Simulation summary

Sc₆IrO₁₂ (R3̄) was studied in DFT-r2SCAN, where its rate of change of the band gap with pressure equals -1.4 meV/GPa, its calculated band gap volume deformation potential equals 0.25 eV, its calculated aV (lowest direct gap) equals 0.21 eV, its logarithmic derivative of the magnetic moment with respect to volume equals 0.09 and its incompressibility K equals 178 GPa.
LaPd₄In₃ (R3̄m) was studied in DFT-r2SCAN, where its CIELAB lightness L* equals 78, its CIE 1976 a* coordinate equals 8, its CIELAB b* equals 15 and its CIELAB chroma C* equals 17.
Ba₃TiIr₂O₉ (P6₃/mmc) was studied in DFT-r2SCAN, where its number of electrons in occupied 5p states per Ba atom equals 5.9, its mean energy of the filled barium 5p states measured from the Fermi level equals -12.02 eV, its number of electrons in occupied 3d states per Ti atom equals 2.1, its mean energy of the filled titanium 3d states measured from the Fermi level equals -4.38 eV, its number of electrons in occupied 5d states per Ir atom equals 6.7 and its mean energy of the filled iridium 5d states measured from the Fermi level equals -3.88 eV.
PtZn on α-Ga2O3(0001) was studied in DFT-r2SCAN, where its interface energy per unit area equals 1.30 J/m^2.
Within DFT-r2SCAN, Na2(H6TeO6)(SO4) (Cc) is found to have a number of electrons in occupied 3p states per S atom of 1.2, a VBM-referenced center of mass of the occupied S 3p partial DOS of -5.72 eV, a number of electrons in occupied 2p states per O atom of 5.0 and a VBM-referenced center of mass of the occupied O 2p partial DOS of -3.00 eV.
ZrMoSi (Pmmn) was studied in DFT-r2SCAN, where its σ_abs/V for a small spherical nanoparticle in water at λ = 400–700 nm equals 11 μm²/μm³ and its σ_abs/V for a small spherical nanoparticle in water at λ = 700–1350 nm equals 4.5 μm²/μm³.
Within r2SCAN shifted to the HSE06 gap with spin–orbit coupling, C₈H₂₆Br₆O₄S₄Te (P1̄) is found to have a refractive index at 589 nm at 38° to the c axis of 2.03, an index of refraction at 589 nm along a principal axis tilted 20° from b of 2.06 and a refractive index at 589 nm in a direction 22° from the a axis of 2.07.
Within PBEsol with spin–orbit coupling, MgZn2-type ThTc₂ is found to have an a-axis resistivity at 300 K of 47 uOhm cm and a ρc(300 K) of 180 uOhm cm.
chromium monophosphide (Pnma) was studied in DFT-r2SCAN, where its N(EF) equals 0.21 per eV per atom.
Mg2Pd5GeSi2 (P4/mbm) was studied in DFT-r2SCAN, where its ρλ product along the least favorable axis equals 18.7 ×10⁻¹⁶ Ω m².
BaCoRh₄P₂ (Immm) was studied in PBEsol+DMFT, where its calculated bandgap energy equals 0.0 eV.
Valence-band holes in In₅GaF₈ (I4̄) was studied in r2SCAN with spin–orbit coupling, where its peak τ-scaled power factor σS²/τ at 300 K equals 16 ×10¹⁰ W/(m K² s), its peak τ-scaled power factor σS²/τ at 600 K equals 17 ×10¹⁰ W/(m K² s) and its peak τ-scaled power factor σS²/τ at 900 K equals 18 ×10¹⁰ W/(m K² s).
WAs₄ (C2/c) was studied in DFT-r2SCAN, where its average distance from the As site to its 4 nearest neighbors equals 2.496 Å.
Within r2SCAN+rVV10, Gd₂FeIrB₄ (P2₁/m) is found to have a calculated bandgap energy of 0.0 eV.
RaFeO3 (R3m) was studied in r2SCAN+U, where its energy above the hull (EAH) equals 0.0 meV per atom, its density ρ equals 7.91 g/cm3 and its DFT+SOC formation energy equals -2.125 eV/atom.
Within r2SCAN+rVV10, RbLiCdSe2 (I-4m2) is found to have a volume of 26 Å³/atom.
LuTa7O19 (P-6c2) was studied in DFT-r2SCAN, where its energy above the hull (EAH) equals 5 meV per atom, its energy of cohesion equals 7.40 eV/atom, its density ρ equals 8.75 g/cm3 and its DFT+SOC formation energy equals -3.176 eV/atom.
β-Sr2SiO4 (P21/c) was studied in DFT-r2SCAN, where its pressure coefficient of the highest-frequency mode equals 5.8 cm-1/GPa, its γi of the highest-frequency mode equals 0.55, its γ_min for phonon modes with ω ≥ 50 cm-1 equals 0.2 and its bulk modulus of elasticity equals 91 GPa.
Within DFT-r2SCAN, Rh2Zr2O7 (Fd-3m) is found to have an energy above the hull (EAH) of 79 meV per atom, an energy of cohesion of 6.20 eV/atom and a density ρ of 6.91 g/cm3.
Ca₂AlRhO₆ (P2₁/c) was studied in DFT-HSE06, where its calculated direct band gap equals 0.82 eV.
Bi2NiGeO6 (R3) was studied in r2SCAN+U, where its electron effective mass equals 0.90 m_e.
Within DD-RSH-CAM, V(Se) in Cu₂HgSiTe₂Se₂ (C2) is found to have a transition level ε(0/-1) measured from the VBM of 0.79 eV, a transition level ε(0/-1) measured down from the CBM of 0.30 eV, a transition level ε(-1/-2) measured from the VBM of 1.08 eV and a transition level ε(-1/-2) measured down from the CBM of 0.01 eV.
Within DFT-PBEsol, SbTaO₄ (I4₁/a) is found to have a volume of 13 Å³/atom. Experimentally, SbTaO4 (Pnna) has a volume of 13.37 Å³/atom (diffraction).
C₈H₈N₄O₂S (Cc) was studied in DFT-HSE06, where its calculated direct band gap equals 4.80 eV and its calculated electronic band gap Eg with SOC included equals 4.75 eV.